Calculated properties

tetragonal Cu2InAlTe4 (copper indium aluminum telluride) in #121
functional: r2SCAN+rVV10
phonon cut-off frequency ν_max: 339 cm⁻¹
highest Γ-point LO phonon wavenumber: 339 cm⁻¹
centroid of the phonon DOS: 139 cm⁻¹
Debye temperature ΘD based on the mean phonon frequency ⟨ω⟩: 266 K
largest gap in the vibrational density of states (VDOS): 106 cm⁻¹
E_ZPE: 25.8 meV per atom

monoclinic Bi2O2(AsO4) in #14
functional: DFT (r2SCAN)
formation energy from the elements: -1.22 eV atom⁻¹

trigonal Ba3CaTc2O9 (barium calcium technetium oxide) in #164
functional: DFT (r2SCAN)
hole effective mass in the ab plane: 2.1 m_0
mh* (∥ c): 16 m_0

tetragonal Sc3Ir2Ga intermetallic in #123
functional: DFT (r2SCAN)
plasma energy ħω_p: 3.70 eV
Fermi-surface rms average of vF: 4.69 ×10⁵ m/s
electrical resistivity times electron MFP: 18.2 ×10⁻¹⁶ Ω m²
lowest plasma frequency ωp: 3.68 eV
max. plasma freq.: 3.75 eV
resistivity × MFP along the best axis: 16.9 ×10⁻¹⁶ Ω m²

monoclinic Sr6Y2Ga4O15 (strontium yttrium gallium oxide) in #5, Zr_{Y} center, in the growth limit that most favours this defect
functional: r2SCAN with HSE06 band edges
remark: further charges may be stable
formation energy in the +1 charge state with the Fermi level at the valence band maximum: -3.00 eV
formation energy in the -1 charge state with the Fermi level at the valence band maximum: 5.57 eV

tetragonal MgZn3Se4 (magnesium zinc selenide) in #121, Al_{Mg} center
functional: r2SCAN with HSE06 band edges
E(+1/0) - E_VBM: 2.65 eV
E_CBM - E(+1/0): 0.03 eV

hexagonal Pd6Te5Se in #189
functional: DFT (r2SCAN)
mass density: 8.85 g/cc
decomposition energy ΔEd (compound minus competing phases): 42 meV per atom
cohesive energy of the solid: 3.54 eV atom⁻¹
electronic DOS g(EF): 0.54 per eV per atom

V6SnSi in Pm-3
functional: DFT (r2SCAN)
number of 3d electrons per vanadium atom in filled states: 4.0
barycentre of the filled part of the V 3d band referenced to the Fermi energy: -1.44 eV
number of 5s electrons per tin atom in filled states: 1.3
barycentre of the filled part of the Sn 5s band referenced to the Fermi energy: -8.67 eV
number of 5p electrons per tin atom in filled states: 3.2
barycentre of the filled part of the Sn 5p band referenced to the Fermi energy: -3.45 eV

orthorhombic Cs2Pd3Se4 (cesium palladium selenide) in #69
functional: r2SCAN+SOC
remark: The undoped crystal's own electrons and holes change the coefficient by 10 μV/K or more up to 10¹⁸ per cm³ at 900 K, and the second set's often at heavier doping and lower temperature too. Those values hang on the gap, and on giving electrons and holes the same relaxation time. r2SCAN usually makes a gap too narrow. HSE06 gives these bands a gap of 1.80 eV
electrical conductivity per relaxation time σ/τ of the undoped material at 600 K: 0.00013 ×10¹⁸ per Ω m s
electrical conductivity per relaxation time σ/τ of the undoped material at 900 K: 0.010 ×10¹⁸ per Ω m s

hexagonal NbPdGa intermetallic in #194
functional: SevenNet-0 (machine-learned potential)
K0: 181 GPa

monoclinic YGaGe (yttrium gallium germanide) in #9
functional: hybrid DFT (HSE06)
calculated energy band gap: 0.00 eV

cubic perovskite BaNbO3 in #221
functional: DFT (r2SCAN)
wavelength at the reflectance minimum: 530 nm
reflectivity at the bottom of the spectral dip: 0.0 %

triclinic NTe2O in #2
functional: PBEsol+D3
calculated energy band gap: 0.00 eV

LaNiAuSi2 in I-4m2
functional: DFT (r2SCAN)
shortest Si–Si distance: 2.43 Å
nearest-neighbour Au–Si distance: 2.48 Å
nearest-neighbour Ni–Si distance: 2.48 Å
nearest-neighbour La–Si distance: 3.23 Å

cubic Ba in #229
functional: OFR2
atomic volume: 61.7 Å³ per atom
observed: volume = 63.44 Å³/atom (300 K, diffraction)

orthorhombic LiTiMoO4 (lithium titanium molybdenum oxide) in #63
functional: r2SCAN+U shifted to the HSE06 gap
energy at which direct absorption first reaches 1 per micrometre: 3.09 eV
calculated absorption onset energy minus bandgap: 0.15 eV
energy at which direct absorption first reaches 10 per micrometre: 3.22 eV
coefficient of direct absorption for 589 nm light: 0.00 per μm
ideal solar conversion efficiency of a 0.5 micron thick PV cell without phonon-assisted absorption: 3.6 %